SbICl6 (P-1, triclinic) was studied in r2SCAN+rVV10, where its electron effective mass along a direction 16° from [111] equals 0.62 m0, its electron effective mass along a direction 18° from [11−1] equals 1.1 m0 and its electron effective mass me* (17° off the b-axis) equals 3.8 m0.

Within r2SCAN+U, Ti2VO2(PO4)2 (P21/c, monoclinic) is found to have a mh* (11° from a) of 30 m0 and a m*h,b of 31 m0.

ammonium bromide phase IV was studied in r2SCAN+rVV10, where its elastic stiffness constant C11 equals 43.5 GPa, its elastic stiffness constant C12 equals 14.5 GPa and its elastic stiffness constant C44 equals 12.6 GPa.

Mg2HfZrN4 (P2/m, monoclinic) (600 K) was studied in DFT-r2SCAN, where its cubic anharmonic force as a percentage of the harmonic force at classical thermal displacements equals 15, its four-phonon percentage of the total scattering rate of heat-carrying phonons equals 12 and its percentage contribution of tunneling to thermal conductivity equals 9.

Within r2SCAN+rVV10, lithium gallate (LiGaO2) (Pna21, orthorhombic) is found to have a calculated electronic band gap of 3.94 eV. When LiGaO2 (Pna21) is measured, the band gap is 5.6 eV (powder, optical band gap).

CBrN (Pmmn, orthorhombic) (P = 6 GPa) was studied in HSE06+D3, where its unit-cell edge length a equals 3.526 Å, its lattice parameter b equals 5.159 Å, its unit-cell parameter c equals 5.560 Å, its density equals 3.478 g/cm³, its mean nearest-neighbor separation equals 1.358 Å and its shortest N–X distance (X in the first shell) equals 1.155 Å. In experiments on CBrN (Pmmn) at ambient pressure, the density is 2.01 g/cm³ (291 K).

Within r2SCAN+rVV10, CsLaTiS4 (P212121) is found to have a S 3p orbital occupancy per atom of 4.7 and a normalized first moment of the occupied S 3p projected density of states about the VBM of -1.43 eV.

Within PET-MAD-S 1.6 (machine-learned potential), ordered TaSi0.75Ge0.25 (C2/m, monoclinic) (remark: without LO-TO splitting) is found to have a highest-frequency Γ mode without LO–TO splitting of 420 cm-1.

Within r2SCAN+rVV10 and r2SCAN, cesium germanium iodide (CsGeI3) (R3m, rhombohedral) is found to have a longitudinal e_max of 0.74 C m⁻², a highest longitudinal piezoelectric charge constant d of 32.5 pC/N, a largest shear piezoelectric strain coefficient of 54.8 pC/N, a magnitude of dh of 33.3 pC/N, a maximum longitudinal piezoelectric voltage coefficient of 210 mV m/N and a highest electromechanical coupling constant K² (thickness mode) of 13.9 %.

A random alloy of BN0.969P0.031 (F-43m) was studied in DFT-r2SCAN, where its average volume per atom equals 6.0 Å^3/atom.

strontium selenate (SrSeO4) (I41/a, tetragonal) (biaxially strained by -2.25% in the (001) plane) was studied in DFT-r2SCAN, where its average volume per atom equals 13.6 Å^3/atom. When unstrained SrSeO4 (P21/c) is measured, the volume is 14.52 Å³/atom (diffraction).

Hf6SnC (R-3, rhombohedral) was studied in DFT-r2SCAN, where its Im ε_inter at ħω = 3 eV equals 16 and its Im ε_inter at ħω = 5 eV equals 8.3.

Co4NiCu5 (P3m1, trigonal) was studied in MACE-MPA-0 (machine-learned potential), where its ΔEf equals 0.08 eV atom⁻¹.

SrHfSi2O7 (C2, monoclinic) was studied in DFT-r2SCAN, where its switching energy barrier ΔE (upper limit) equals 666 meV atom⁻¹, its upper bound on the ideal switching field equals 176 MV/cm and its excess energy of the non-polar reference phase over the polar crystal equals 666 meV atom⁻¹.

Within DFT-r2SCAN, Sc3Zr2S8 (C2/m, monoclinic) is found to have an average Bader volume of Sc of 10.1 Å^3, an average Bader volume of Zr of 13.1 Å^3 and an average Bader volume of S of 28.2 Å^3.

Within DFT-r2SCAN, one chromium and one germanium atom with their lattice sites swapped in Cr3GeN (P-421m, tetragonal) (charge: 0) is found to have a swap energy ΔE_swap for two nearby atoms of 2.98 eV.